Simulation summary

Task: estimate the r2SCAN result for Np2AsSe [P4/mmm].
Answer: atomisation energy per atom 5.15 eV/atom, electronic density of states at the Fermi level N(EF) 0.62 per eV per atom, Sommerfeld parameter γ from the bare DOS at EF 5.88 mJ/(mol K²), volumetric mass density 9.99 g/cm^3 and formation energy E_f calculated with spin–orbit coupling (SOC) -1.493 eV/atom

Task: estimate the r2SCAN result for Al2PuAmO6 (aluminum plutonium americium oxide) [Cm].
Answer: atomisation energy per atom 6.34 eV/atom, electronic density of states at the Fermi level N(EF) 0.37 per eV per atom, Sommerfeld parameter γ from the bare DOS at EF 8.7 mJ/(mol K²), volumetric mass density 10.02 g/cm^3 and formation energy E_f calculated with spin–orbit coupling (SOC) -3.363 eV/atom

Task: estimate the r2SCAN result for TiCo4Zn [F-43m].
Answer: atomisation energy per atom 4.30 eV/atom, electronic density of states at the Fermi level N(EF) 1.07 per eV per atom, Sommerfeld parameter γ from the bare DOS at EF 15.12 mJ/(mol K²) and volumetric mass density 7.90 g/cm^3

Task: estimate the r2SCAN result for ZrPdGa2 [Cmcm].
Answer: atomisation energy per atom 4.59 eV/atom, electronic density of states at the Fermi level N(EF) 0.46 per eV per atom, Sommerfeld parameter γ from the bare DOS at EF 4.36 mJ/(mol K²) and volumetric mass density 8.38 g/cm^3

Task: estimate the r2SCAN result for YAsS [I4/mmm].
Answer: atomisation energy per atom 5.08 eV/atom, electronic density of states at the Fermi level N(EF) 0.08 per eV per atom, Sommerfeld parameter γ from the bare DOS at EF 0.60 mJ/(mol K²) and volumetric mass density 5.22 g/cm^3

Task: estimate the r2SCAN+rVV10 result for CaSb2 (calcium diantimonide) [Pnma].
Answer: atomisation energy per atom 3.33 eV/atom, electronic density of states at the Fermi level N(EF) 0.17 per eV per atom, Sommerfeld parameter γ from the bare DOS at EF 1.20 mJ/(mol K²), volumetric mass density 5.43 g/cm^3 and formation energy E_f calculated with spin–orbit coupling (SOC) -0.729 eV/atom
In the lab, CaSb2 (P21/m) shows a Sommerfeld coefficient of 1.779 mJ/(mol K²) (from 0.55 to 4 K, by heat capacity, on a single crystal).

Q: What does r2SCAN give for Ba2Ni2CuN2 (barium nickel copper nitride) [Cmce]?
A: The atomisation energy per atom is 4.29 eV/atom, the electronic density of states at the Fermi level N(EF) is 0.30 per eV per atom, the Sommerfeld parameter γ from the bare DOS at EF is 5.04 mJ/(mol K²) and the volumetric mass density is 5.83 g/cm^3.

Task: estimate the r2SCAN result for Y3NpPu2N6 (yttrium neptunium plutonium nitride) [C2/m].
Answer: atomisation energy per atom 6.09 eV/atom, electronic density of states at the Fermi level N(EF) 0.20 per eV per atom, Sommerfeld parameter γ from the bare DOS at EF 5.6 mJ/(mol K²), volumetric mass density 9.96 g/cm^3 and formation energy E_f calculated with spin–orbit coupling (SOC) -1.776 eV/atom

Q: What does r2SCAN+rVV10 give for Rb2UPuS4 (rubidium uranium plutonium sulfide) [P2/m]?
A: The atomisation energy per atom is 4.82 eV/atom, the electronic density of states at the Fermi level N(EF) is 0.33 per eV per atom, the Sommerfeld parameter γ from the bare DOS at EF is 6.24 mJ/(mol K²), the volumetric mass density is 5.70 g/cm^3 and the formation energy E_f calculated with spin–orbit coupling (SOC) is -1.837 eV/atom.

Q: What does r2SCAN give for CeY2PuSe4 [P2/m]?
A: The atomisation energy per atom is 5.24 eV/atom, the electronic density of states at the Fermi level N(EF) is 0.62 per eV per atom, the Sommerfeld parameter γ from the bare DOS at EF is 11.68 mJ/(mol K²), the volumetric mass density is 7.21 g/cm^3 and the formation energy E_f calculated with spin–orbit coupling (SOC) is -2.021 eV/atom.

Task: estimate the r2SCAN result for In8Ga intermetallic [I4/mmm].
Answer: atomisation energy per atom 2.42 eV/atom, electronic density of states at the Fermi level N(EF) 0.38 per eV per atom, Sommerfeld parameter γ from the bare DOS at EF 8.01 mJ/(mol K²) and volumetric mass density 7.20 g/cm^3

Task: estimate the r2SCAN+rVV10 result for In4Bi intermetallic [Cmce].
Answer: atomisation energy per atom 2.61 eV/atom, electronic density of states at the Fermi level N(EF) 0.44 per eV per atom, Sommerfeld parameter γ from the bare DOS at EF 5.25 mJ/(mol K²), volumetric mass density 7.69 g/cm^3 and formation energy E_f calculated with spin–orbit coupling (SOC) 0.028 eV/atom

Q: What does r2SCAN give for SrRh2Zn2 intermetallic [I4/mmm]?
A: The atomisation energy per atom is 3.49 eV/atom, the electronic density of states at the Fermi level N(EF) is 0.54 per eV per atom, the Sommerfeld parameter γ from the bare DOS at EF is 6.30 mJ/(mol K²) and the volumetric mass density is 7.46 g/cm^3.

Q: What does r2SCAN give for La2Th intermetallic [I4/mmm]?
A: The atomisation energy per atom is 4.61 eV/atom, the electronic density of states at the Fermi level N(EF) is 0.98 per eV per atom, the Sommerfeld parameter γ from the bare DOS at EF is 6.93 mJ/(mol K²), the volumetric mass density is 7.99 g/cm^3 and the formation energy E_f calculated with spin–orbit coupling (SOC) is -0.005 eV/atom.

Q: What does r2SCAN give for In5Sn intermetallic [R32]?
A: The atomisation energy per atom is 2.49 eV/atom, the electronic density of states at the Fermi level N(EF) is 0.47 per eV per atom, the Sommerfeld parameter γ from the bare DOS at EF is 6.66 mJ/(mol K²), the volumetric mass density is 7.20 g/cm^3 and the formation energy E_f calculated with spin–orbit coupling (SOC) is 0.053 eV/atom.

Task: estimate the r2SCAN+rVV10 result for Na2U2SnSe6 (sodium uranium tin selenide) [C2/m].
Answer: atomisation energy per atom 4.40 eV/atom, electronic density of states at the Fermi level N(EF) 0.21 per eV per atom, Sommerfeld parameter γ from the bare DOS at EF 5.5 mJ/(mol K²), volumetric mass density 5.99 g/cm^3 and formation energy E_f calculated with spin–orbit coupling (SOC) -1.311 eV/atom

Q: What does r2SCAN give for Mn4ZnGa3 intermetallic [Pmmm]?
A: The atomisation energy per atom is 3.06 eV/atom, the electronic density of states at the Fermi level N(EF) is 0.52 per eV per atom, the Sommerfeld parameter γ from the bare DOS at EF is 9.84 mJ/(mol K²) and the volumetric mass density is 7.24 g/cm^3.